First-principles data

Crystal	Space group	System	Method	Remark	Result	observed
SrLaC4	C2/m	-	r2SCAN	-	field gradient Vzz (Sr) -8.03 ×10²¹ V/m²; field gradient's asymmetry (Sr) 0.13; quadrupole coupling size (Sr) 59.3 MHz; highest NQR line (Sr) 9.86 MHz; field gradient Vzz (La) -13.5 ×10²¹ V/m²; field gradient's asymmetry (La) 0.18	-
ThCr2Si2-type SrCo2Si2	-	-	SevenNet-l3i5 (machine-learned potential)	-	energy of formation -0.55 eV/atom	-
AgMgGaTe3	Cm	-	HSE06 with spin–orbit coupling	-	undoped Seebeck coefficient with scattering by density of states (600 K) -699 μV/K; undoped Seebeck coefficient with scattering by density of states (900 K) -442 μV/K	-
MgCd4Te5	I-4m2	Cd-site vacancy (VCd), site 4e at 0 0 0.2, in the growth that favours it most	r2SCAN+rVV10 with HSE06 band edges	further charges may be stable	formation energy with Fermi level in mid gap 1.20 eV	-
AgRuSbO6	C2/c	-	r2SCAN	-	field gradient Vzz (Ag) -9.64 ×10²¹ V/m²; field gradient's asymmetry (Ag) 0.42; field gradient Vzz (Ru) 2.57 ×10²¹ V/m²; field gradient's asymmetry (Ru) 0.63; quadrupole coupling size (Ru) 28.6 MHz; highest NQR line (Ru) 8.05 MHz	-
L10 CoPt	P4/mmm	-	PBEsol+DMFT	-	largest lasting moment of a d shell in the paramagnet 1.407 μB; largest instantaneous moment of a d shell 1.851 μB; mass enhancement of the quasiparticles 3.279	-
Na5P3O10	C2/c	-	r2SCAN	-	energy above hull 7 meV/atom; cohesive energy 4.86 eV/atom; density 2.59 g/cm³	Na5P3O10 (phase not stated): density 2.55 g/cm³
NdGd3Ge4O14	R-3m	temperature: 300	r2SCAN	without scattering by spins	lattice thermal conductivity in its best direction at 300 K by the Boltzmann equation in r2SCAN 4.76 W/(m K); mean lattice thermal conductivity with one isotope of each element at 300 K by the Boltzmann equation in r2SCAN 4.46 W/(m K); lattice thermal conductivity along a at 300 K by the Boltzmann equation in r2SCAN 4.24 W/(m K); lattice thermal conductivity along b at 300 K by the Boltzmann equation in r2SCAN 4.24 W/(m K); lattice thermal conductivity along c at 300 K by the Boltzmann equation in r2SCAN 4.76 W/(m K)	-
ZrRuZn2	Pmmn	-	r2SCAN	-	states at the Fermi level per eV per atom of its element (Zr 4d) 0.87; states at the Fermi level per eV per atom of its element (Ru 4d) 0.60; states at the Fermi level per eV per atom of its element (Zn 3d) 0.014	-
ScHfIr6	P4/mmm	-	r2SCAN	-	bulk modulus 282 GPa	-
Nb3Co4Ge4	Immm	on the lattice of Hf3Co4Ge4	PBEsol	-	density of states within about 0.4 eV of the Fermi level 0.759 states/eV per atom; shear modulus (Hill average) 81.11 GPa; Young's modulus (Hill average) 209.4 GPa; Poisson's ratio (Hill average) 0.291; longitudinal speed of sound in a polycrystal 5.685 km/s; transverse speed of sound in a polycrystal 3.088 km/s	-
LaAuSe2	Pnnm	-3% biaxial strain in the (010) plane	HSE06	-	longest distance from La to its first shell of neighbours 3.064 Å; strain normal to the (010) plane 3.900 %	-
eta-AuSn4	Ccce	-0.8% biaxial strain in the (010) plane	r2SCAN+SOC	-	volume 25.2 Å³/atom	unstrained AuSn4 (Aea2): volume 24.84 Å³/atom (diffraction)
K4Ru2OCl10	I4/mmm	small hole polaron	r2SCAN+rVV10	-	trapping energy 0.16 eV; level above valence band 0.53 eV; distortion energy 0.37 eV	-
In(OH)3	R-3	-	r2SCAN	-	hole mass (in the ab plane) 2.5 m_e; hole mass (along c) 2.5 m_e	-
UV3O10	P-1	-	r2SCAN+U	-	distance to the next valence band of its spin 0.00 eV	-